[Boltzmann equation in r²SCAN] LaCuSe2 in P21/c: wave-like tunneling fraction of the lattice thermal conductivity at 300 K from the Boltzmann transport equation with r2SCAN = 17.22 %, κL anisotropy (max/min) at 300 K from the r²SCAN phonon BTE = 1.21, lattice contribution to the thermal conductivity along the least conducting axis at 300 K, calculated by solving the BTE with the r²SCAN functional = 1.17 W/mK, average relative linewidth ⟨Γ/ω⟩ at 300 K from the r2SCAN phonon Boltzmann equation = 5.75 %, average lattice thermal conductivity at 300 K (r2SCAN) = 1.3 W/mK
[r2SCAN] Ba2Pt6GeB in R-3m: Drude plasma frequency = 3.15 eV, Fermi velocity vF (rms) = 5.77 ×10⁵ m/s, ρλ = 30.3 ×10⁻¹⁶ Ω m², lowest free-carrier plasma energy = 1.69 eV, Drude plasma energy (maximum over directions) = 3.66 eV, product of resistivity and electron mean free path along the most favourable axis = 22.4 ×10⁻¹⁶ Ω m²
[r2SCAN] crystalline AlMo on HfO2, with 4.5 interfacial O atoms per nm² (remark: a learned potential made the glass; this method failed its lab check): metal gate effective work function = 3.812 eV
[r²SCAN+rVV10] hexagonal FeGe in P6/mmm, -2.4% uniaxial strain along [1-100]: calculated bandgap = 0.00 eV [measured: unstrained FeGe (hexagonal kagome (CoSn type), P6/mmm): band gap 0 eV (metallic, no gap)]